First-principles data

Crystal, Space group, Theory, Average volume per atom [Å³/atom], experiment
LaSeCl, Pnma, r2SCAN+rVV10, 27, -
NiCaSb, P4/nmm, r2SCAN+rVV10, 22, -
Cu2CaSi2, I4/mmm, LDA, 15, volume 16.32 Å³/atom (diffraction)
GaAl5As6, P31m, MACE-MPA-0 (machine-learned potential), 24, -
rocksalt scandium antimonide, Fm-3m, GGA-PBEsol, 24, volume 25.05 Å³/atom (diffraction)
HfLiSiAs, P4/nmm, r²SCAN, 16, -
alpha-alane (aluminum hydride), -, GGA-PBE, 9, "AlH3 (Pnnm): volume 9.52 Å³/atom (293 K, diffraction)"
KSm(CO3)2, R-3, r²SCAN, 15, -